Compound; Space group; Case; lab value; Functional; Remark; Result
AuLaCa₂; Pmn2₁, #31; -; -; DFT-r2SCAN; -; mean atomic volume 33.0 A^3/atom
BaReO3N; P-1; -; -; DFT-HSE06; -; mean atomic volume 17.2 A^3/atom
MoWNSi; Pmm2, #25; -; -; DFT-PBE; -; "near-Fermi-level density of states (DOS, window half-width ≈ 0.2 eV) 0.405 states/eV per atom; mean Fermi speed 3.751 10⁵ m/s"
SnIn₂MgAs₄; I-42m, #121; -; -; r²SCAN+rVV10; -; ε(0) 13.6
AlCo₃Mn₄; Im-3m, #229; double counting: fixed, kelvin: 600; -; PBEsol+DMFT at 600 K with a fixed double counting; -; magnetic-ion contribution to the states at the poorer edge of the DMFT gap (0 if there is no gap or a wide band sets it) 0.0 %
fcc copper; -; +2.25% biaxial strain in the (001) plane; unstrained Cu (Fm-3m): plasma energy 9 eV (approximate, Drude plasma energy), plasma energy 8.7 eV (Drude fit with constant interband permittivity), plasma energy 9.3 eV (bulk); DFT-r2SCAN; -; "near-Fermi-level density of states (DOS, window half-width ≈ 0.2 eV) 0.286 states/eV per atom; mean Fermi speed 11.38 10⁵ m/s; orientationally averaged unscreened plasma frequency 9.205 eV; free-carrier plasma energy in the ab plane 9.217 eV; free-carrier plasma energy in the c direction 9.181 eV; orientationally averaged ρλ figure of merit 6.639 10⁻¹⁶ Ω m²"
Al₅Ni₄Co; P4/mmm, #123; +1% uniaxial strain along [100]; -; EAM (force field); -; mean atomic volume 11.5 A^3/atom
HfSiC₂; P3m1, #156; -; -; optB88-vdW; -; direction-averaged hole mass mh (harmonic mean) 0.882 m₀
MnNa₂CsS₄; I-42m, #121; -; -; DFT-PBE; -; "ρ_calc 2.64 g/cm3; energy relative to competing phases 40 meV atom⁻¹; E_coh 3.24 eV per atom"
BN; F-43m; +3% biaxial strain in the (110) plane; unstrained BN (zincblende, F-43m): band gap 6.36 eV (298 K); HSE06@PBE; -; calculated band gap 5.58 eV
Mg₃BaKAs₃; Pmmn, #59; -; -; r²SCAN+rVV10; -; "ρ_calc 3.64 g/cm3; energy relative to competing phases 48 meV atom⁻¹; E_coh 3.22 eV per atom"
AlPtSi; F-43m, #216; -; -; DFT-PBE; -; mean atomic volume 16.6 A^3/atom
calcium silicon nitride; I-42d, #122; -; CaSiN2 (orthorhombic, Pbca): optical gap 4.16 eV (approximate value, diffuse reflection spectrum); DFT-HSE06; -; calculated band gap 5.42 eV
Al₂AsSb; P-4m2, #115; -; -; DFT-PBEsol; -; lowest zone-center optical phonon frequency (negative if imaginary) 74.26 cm^-1
Nb2VN3; P-6m2; -; -; DFT-PBEsol; doubtful; "ρab (phonon-limited, 300 K) 26.33 μΩ cm; phonon-limited electrical resistivity ρc at room temperature 53.48 μΩ cm; λ 0.107; electron mean free path at room temperature 20.43 nm"
RuFe₂Si₂; C2/m, #12; -; -; DFT-PBE; -; heat of formation -0.41 eV per atom
NaTl-type GaLi; -; -2% biaxial strain in the (001) plane; -; MACE-MPA-0 (machine-learned potential); -; lowest zone-center optical phonon frequency (negative if imaginary) 149.3 cm^-1
TaSb; P-6m2; -; -; DFT-r2SCAN; -; "phonon-limited resistivity at room temperature along the most conductive direction (r2SCAN) 17.93 μΩ cm; resistivity anisotropy ρ_max/ρ_min (r2SCAN) 2.46; r2SCAN electron-phonon resistivity at 77 K in the Ziman approximation 5.19 μΩ cm; temperature coefficient of the phonon-limited resistivity at room temperature in r2SCAN 0.36 % per K; τ_Drude (300 K, r2SCAN) 64.7 fs; ħω_p (r²SCAN) 1.60 eV"
LiCu3S2; P21; -; -; DFT-r2SCAN; -; heat of formation -0.49 eV per atom
RuNbWTa; F-43m, #216; -; -; DFT-r2SCAN; -; "lowest zone-center optical phonon frequency (negative if imaginary) 150.1 cm^-1; electron mean free path at room temperature 16.11 nm"
NaCs₂SbF₆; Fm-3m, #225; -; -; DFT-r2SCAN; -; calculated smallest direct gap 4.83 eV
CuMoTi₅Ge; Pmm2, #25; -; -; DFT-r2SCAN; the magnetic order is undecided; "site magnetic moment (max.) 0.17 Bohr magnetons; spontaneous magnetization 0.00 T; abs((N_↑ − N_↓)/(N_↑ + N_↓)) at EF 0.0 %; FM stabilisation energy against the most favourable competing order -1 meV per magnetic atom"
ZnBaBr₄; I4₁/a, #88; -; -; r²SCAN+rVV10; -; mean atomic volume 32.1 A^3/atom
ZnMgO₂; Pmn2₁, #31; -; ZnMgO2 (alloy, P63mc): band gap 4.5 eV (film); DFT-PBEsol; -; calculated band gap 1.77 eV